{"formula": "K2SO4", "sg": "Pnma", "xc": "r2SCAN", "closest S–O contact distance [angstrom]": 1.48, "closest K–O contact distance [angstrom]": 2.71}
{"formula": "orthorhombic AlNa3Br6", "sg": "No. 36", "xc": "r²SCAN+SOC", "magnitude of the valence-band spin splitting [meV]": 6, "conduction-band spin splitting [meV]": 0.00}
{"formula": "orthorhombic Co6MoTa", "sg": "No. 25", "xc": "r2SCAN", "average Bader volume of Ta [Å3]": 13.0, "average Bader volume of Mo [Å3]": 13.7, "average Bader volume of Co [Å3]": 11.7}
{"formula": "Na3Sr2PdO6", "sg": "C2/m", "xc": "HSE06", "max abs(m) in Pd atomic spheres [Bohr magnetons]": 0.40, "max abs(m) in O atomic spheres [Bohr magnetons]": 0.16}
{"formula": "trigonal Sr3P6O6N8", "sg": "No. 147", "case": "O self-interstitial", "xc": "r²SCAN with HSE06 band edges", "trap level Et − Ev (-/2-) [eV]": 1.79, "trap depth Ec − Et (-/2-) [eV]": 4.22}
{"formula": "CuGa5S8", "sg": "P-42m", "xc": "r²SCAN+SOC", "intrinsic σ/τ along the a axis at 900 K [×10¹⁸ per Ω m s]": 0.0026, "relaxation-time-normalized electrical conductivity of the undoped crystal parallel to the c axis at 900 K [×10¹⁸ per Ω m s]": 0.0019}
{"formula": "rhombohedral LuRbSe2", "sg": "No. 166", "case": "free holes", "xc": "HSE06+SOC", "S at carrier concentration 1e+18 cm⁻³ and T = 600 K [μV/K]": 538, "S at carrier concentration 1e+19 cm⁻³ and T = 600 K [μV/K]": 342, "S at carrier concentration 1e+20 cm⁻³ and T = 600 K [μV/K]": 164, "S at carrier concentration 1e+21 cm⁻³ and T = 600 K [μV/K]": 60}
{"formula": "tetragonal Ir5Mg2SiB2", "sg": "No. 127", "xc": "HSE06+SOC", "σ/τ (undoped, 300 K) [×10¹⁸ per Ω m s]": 290, "σ/τ (undoped, 600 K) [×10¹⁸ per Ω m s]": 290, "σ/τ (undoped, 900 K) [×10¹⁸ per Ω m s]": 290}
{"formula": "Rb2Hg3S4", "sg": "Ibam", "case": "Hg vacancy, site 8g at 0 0.34 0.25", "xc": "r²SCAN+rVV10 with HSE06 band edges", "remark": "further charges may be stable", "unpaired-electron count n_unp at a net charge of +3": 1, "unpaired-electron count n_unp at a net charge of +2": 0.00, "unpaired-electron count n_unp at a net charge of 0": 0.00, "unpaired-electron count n_unp at a net charge of -2": 0.00}
{"formula": "WZr3Si3Ge", "sg": "Pm", "case": "on the lattice of WTi3Si3Ge", "xc": "HISS", "calculated electronic band gap [eV]": 0.00}
{"formula": "CaY2Mg2", "sg": "Cmcm", "xc": "r2SCAN", "atomic volume [A^3/atom]": 30.2}
{"formula": "tetragonal PtPd3CoMn5", "sg": "No. 99", "xc": "MACE-MPA-0 (machine-learned potential)", "lowest ω_opt(Γ) (< 0 if imaginary) [cm-1]": 58.06}
{"formula": "orthorhombic NiMgGe", "sg": "No. 62", "xc": "r²SCAN+rVV10", "atomic volume [A^3/atom]": 14.8, "expt.": "volume = 15.25 Å³/atom (293 K, diffraction)"}
{"formula": "tetragonal Pt3Cr", "sg": "No. 139", "case": "spins up-down-up-down", "xc": "r2SCAN", "density of states N(E) averaged over approximately EF ± 0.4 eV [states/eV per atom]": 0.982, "maximum local spin moment [Bohr magnetons]": 2.937, "ΔE relative to the FM-initialised state [meV per Cr atom]": -175.9, "expt.": "Pt3Cr (Pm-3m): ordered moment = 2.88 μB (for Cr, polarized neutron diffraction)"}
{"formula": "tetragonal CuLi3O3", "sg": "No. 136", "case": "at 300 K", "xc": "r2SCAN", "phononic part of the thermal conductivity [W m⁻¹ K⁻¹]": 6.0, "lattice thermal conductivity κ_pure of isotopically pure material [W m⁻¹ K⁻¹]": 6.0, "κL at 100 nm grain size [W m⁻¹ K⁻¹]": 4.0, "lattice thermal diffusivity [mm²/s]": 1.9, "constant-volume heat capacity [MJ/(m³ K)]": 3.10, "anharmonic phonon linewidth as a percentage of phonon frequency (weighted by heat capacity)": 4.7}
{"formula": "hexagonal beryllium (Be)", "sg": "No. 194", "xc": "SCAN+rVV10", "ρ0 × λ (∥ c) [10⁻¹⁶ Ω m²]": 23.42}
{"formula": "serrabrancaite (MnPO4·H2O)", "case": "(010) facet, terminated by 2 O over 2 H and P", "xc": "r²SCAN+U", "calculated Eg(surface) [eV]": 1.40}
{"formula": "hexagonal Pt6SrNaB2", "sg": "No. 191", "xc": "r2SCAN", "interband imaginary permittivity ε″ at 0.5 eV": 25, "interband imaginary permittivity ε″ at 0.75 eV": 22, "interband imaginary permittivity ε″ at 1 eV": 27, "interband imaginary permittivity ε″ at 1.25 eV": 37, "interband imaginary permittivity ε″ at 1.5 eV": 37, "interband imaginary permittivity ε″ at 2 eV": 20}
{"formula": "BeCO3", "sg": "P4122", "xc": "HSE06", "calculated smallest direct gap [eV]": 8.24}
{"formula": "monoclinic AlZn8Cu2", "sg": "No. 12", "xc": "r2SCAN", "absorption cross section per unit volume of a small sphere in water from 400 to 700 nm [μm²/μm³]": 9.3, "absorption cross section per unit volume of a small sphere in water from 700 to 1350 nm [μm²/μm³]": 1.4}
{"formula": "rhombohedral Ni2Fe10O21Se2", "sg": "No. 155", "case": "double counting: following, kelvin: 600", "xc": "PBEsol+DMFT at 600 K", "DMFT magnetic-ion character of the band-edge states (lesser of the two edge values, 0 if there is no gap or a broad band defines it) [%]": 41}
{"formula": "rhombohedral BaGeF", "sg": "No. 166", "xc": "r2SCAN", "closest Ge–Ge contact distance [angstrom]": 2.65, "closest Ba–F contact distance [angstrom]": 2.66}
{"formula": "hexagonal Fe12Ti2P7", "sg": "No. 174", "xc": "r2SCAN", "closest Fe–P contact distance [angstrom]": 2.15, "closest Ti–P contact distance [angstrom]": 2.70}
{"formula": "SbBr11", "sg": "P-1", "xc": "r²SCAN+rVV10", "closest Br–Br contact distance [angstrom]": 2.45, "closest Sb–Br contact distance [angstrom]": 2.54}